Simulation summary

CaV(CO3)2 (R-3)
functional: r²SCAN+U shifted to the HSE06 gap
direct absorption onset at α = 1 μm⁻¹: 3.91 eV
calculated absorption threshold measured from the band-gap energy: 0.11 eV
direct absorption onset at α = 10 μm⁻¹: 6.21 eV
α at 589 nm (direct transitions only): 0.00 per μm
ideal PCE at 0.5 μm absorber thickness (direct transitions only): 0.1 %

AlGeNi (F$\bar{4}$3m), zinc-on-nickel substitution (ZnNi), 1 out of 8
functional: vdW-DF-cx
density of states N(E) averaged over approximately E$_F$ ± 0.4 eV: 0.285 states/eV per atom

beta-tellurium monoiodide, at 300 kelvin
functional: r²SCAN+rVV10
κ$_L$ along a in a single 100 nm grain: 0.34 W/(m K)
lattice thermal conductivity along the b axis within a single 100 nm grain: 1.7 W/(m K)
single-grain lattice thermal conductivity κ$_l$ (c axis, 100 nm grain): 0.31 W/(m K)

bcc gold
functional: PET-OMat-S (machine-learned potential)
volume: 18.0 Å³ per atom
observed: Au (Fm-3m): volume = 16.88 Å³/atom (293 K, diffraction)

AlRe3O12 (R3)
functional: r²SCANh
calculated direct gap E$_g$^dir: 5.50 eV
density: 4.68 g/cc
decomposition energy (negative if stable): 8 meV per atom

Pd$_3$Sb$_4$Zr$_3$ (I$\bar{4}$3d)
functional: HSE06+D3
calculated direct gap E$_g$^dir: 1.19 eV
density: 9.16 g/cc
decomposition energy (negative if stable): 2 meV per atom

PaCm$_2$O$_6$ (Immm)
functional: DFT-r2SCAN
calculated band gap in the presence of spin-orbit coupling: 0.00 eV

V2FeRu (P4/mmm), 1 + 1 superlattice
functional: DFT (LDA)
volume: 12.1 Å³ per atom

Ag3MoO3F3 (R3), holes
functional: r²SCAN with spin–orbit coupling
300 K Seebeck coefficient when doped to 1e+18 carriers per cubic centimeter: 713 uV/K
300 K Seebeck coefficient when doped to 1e+19 carriers per cubic centimeter: 514 uV/K
300 K Seebeck coefficient when doped to 1e+20 carriers per cubic centimeter: 317 uV/K
300 K Seebeck coefficient when doped to 1e+21 carriers per cubic centimeter: 133 uV/K

YScSe3 (C2/m), interstitial Se, in the growth that favours it most
functional: r²SCAN+rVV10 with HSE06 band edges
remark: further charges may be stable
formation energy at the VBM for charge state 0: 1.46 eV

rhombohedral Ba$_2$BiO$_6$Ta, 9 GPa
functional: CHGNet 0.3.0 (machine-learned potential)
volume: 15.2 Å³ per atom

MgYZn (P$\bar{6}$2m)
functional: DFT-r2SCAN
ρ(300 K): 46.0 micro-ohm cm